First-principles data

When hexagonal TlYF$_{6}$ (P$\bar{6}$m2, hexagonal) is calculated with optB86b-vdW, the calculated band-gap energy is 1.77 eV. Measurements on BaTiO3 (P4mm) find a band gap of 3.2 eV. When tetragonal BaTiO$_{3}$ (P4mm, tetragonal) is calculated with GW (G0W0 from PBE), the calculated band-gap energy is 3.33 eV.